{"compound": "C2/c Nb2O5(100) covered by Fm-3m YB12(110)", "method": "r2SCAN+rVV10 with HSE06 band edges", "remark": "this method failed a lab check: a barrier's change between two metals on one substrate", "φBn [eV]": 0.27, "φBp [eV]": 3.84}
{"compound": "SrLaCdIn", "space_group": "F-43m", "method": "PET-MAD-S 1.6 (machine-learned potential)", "remark": "without LO-TO splitting", "top zone-centre optical mode [cm⁻¹]": 125}
{"compound": "P2_13 PtAl(100) on Pnma Mg2SiO4(010)", "method": "r2SCAN+rVV10", "remark": "this method failed a lab check: work of separation", "work of separation W_sep [J/m2]": 1.90}
{"compound": "W2MoSe6", "space_group": "#187", "system": "H interstitial defect", "method": "r2SCAN+rVV10 with HSE06 band edges", "E(0/+) - E_VBM [eV]": 1.16, "donor ionization energy (0/+) [eV]": 0.37, "acceptor ionization energy (−/0) [eV]": 1.48, "E_CBM - E(−/0) [eV]": 0.05}
{"compound": "Zr2Fe2Ni5", "space_group": "#12", "method": "r2SCAN", "shear modulus G [GPa]": 67.5, "modulus of elasticity in tension [GPa]": 180, "Poisson coefficient": 0.33, "crystallographic density Dx [g cm⁻³]": 8.28, "bulk modulus under hydrostatic loading [GPa]": 176, "universal anisotropy": 2.2}
{"compound": "AgCuSe3", "space_group": "#15", "method": "PBEsol+DMFT at 600 K with a fixed double counting", "relative DMFT spectral weight of the magnetic ions at the poorer gap edge (taken as 0 for no gap or a gap set by a wide band) [%]": 0.00}
{"compound": "Na2SrNpCl8", "space_group": "P2/m", "method": "r2SCAN+rVV10", "ΔEf [eV per atom]": -2.32}
{"compound": "RbSmS4", "space_group": "#125", "method": "r2SCAN+rVV10", "remark": "4f levels left out", "energy above the convex hull [meV per atom]": 1, "crystallographic density Dx [g cm⁻³]": 4.09}
{"compound": "AlIn3S4", "space_group": "Pm", "method": "r2SCAN", "remark": "doubtful: it relaxed to a cell whose proportions differ from the given one's by over 8%", "compression modulus [GPa]": 25}
{"compound": "Hf3TaC4", "space_group": "#65", "method": "r2SCAN", "calculated bandgap [eV]": 0.00}
{"compound": "CaAs2O6", "space_group": "#162", "system": "La at the Ca position, defect formation energy minimized over growth conditions", "method": "r2SCAN with HSE06 band edges", "defect formation enthalpy with the Fermi energy at midgap [eV]": -0.06}
{"compound": "CuAlOTe", "space_group": "#129", "method": "r2SCAN", "Cu-site Vzz [×10²¹ V/m²]": 0.74, "electric field gradient asymmetry η at the copper nucleus": 0.00, "magnitude of e²qQ/h at the Cu site [MHz]": 3.95, "maximum copper nuclear quadrupole resonance (NQR) frequency [MHz]": 1.98, "Al-site Vzz [×10²¹ V/m²]": 0.66, "electric field gradient asymmetry η at the aluminum nucleus": 0.00}
{"compound": "MnFeAl", "space_group": "#129", "method": "r2SCAN", "ρ × λ (worst axis) [×10⁻¹⁶ Ω m²]": 25.9}
{"compound": "Er5NiPb3", "space_group": "#193", "method": "r2SCAN", "ΔEf [eV per atom]": -0.65}
{"compound": "tetragonal NaNbO3", "space_group": "#127", "expt.": "NaNbO3 (Pmc21): quadrupole coupling = 20.3 MHz (for Nb, for ⁹³Nb, by nuclear magnetic resonance)", "method": "r2SCAN", "magnitude of e²qQ/h at the Nb site [MHz]": 2.74, "maximum niobium nuclear quadrupole resonance (NQR) frequency [MHz]": 0.457}
{"compound": "YbFeGe", "space_group": "#12", "method": "r2SCAN", "density of electronic states at εF [per eV per atom]": 1.09}